Simulation summary

compound & symmetry & case & theory & remark & volume per atom [Å³/atom] & experimental value \\
\hline
Ti$_{3}$TeS$_{5}$ & No. 156 & - & r²SCAN+rVV10 & - & 20.6 & - \\
K2AgPu3O12 & C2/m & - & DFT-r2SCAN & - & 16.2 & - \\
C4H8I4Sn & P-421c & +1% biaxial strain in the (110) plane & MACE-MPA-0+D3(BJ) (machine-learned potential) & doubtful: it relaxed to a cell whose proportions differ from the given one's by over 8% & 18.6 & unstrained C4H8I4Sn (P-421c): volume = 19.25 Å³/atom (298 K, diffraction) \\
Tl2MoO6 & P-1 & - & DFT-r2SCAN & - & 13.5 & - \\
Ag2B2Se3S & P1 & - & DFT-r2SCAN & - & 21.4 & - \\
Ta$_{3}$Cd$_{2}$O$_{8}$ & No. 12 & - & DFT-r2SCAN & - & 13.3 & - \\
demicheleite-(I) (BiSI) & - & - & DFT-r2SCAN & - & 32.8 & volume = 29.62 Å³/atom (diffraction) \\
GaAl2B2As5 & R3m & - & DFT-r2SCAN & - & 19.2 & - \\
Ga$_{6}$RhLa & No. 123 & - & DFT-r2SCAN & - & 18.7 & - \\
WSBr$_{4}$ & No. 2 & under 1 GPa & PET-OMAD-S+D3(BJ) (machine-learned potential) & - & 24.6 & WSBr4 (P21/c) at ambient pressure: volume = 29.21 Å³/atom (diffraction) \\
MgCaSi & No. 62 & - & DFT-PBE & - & 22.9 & volume = 22.68 Å³/atom (100 K, diffraction) \\
MgCu2-type Al$_{2}$Dy & - & - & DFT-r2SCAN & - & 20.0 & - \\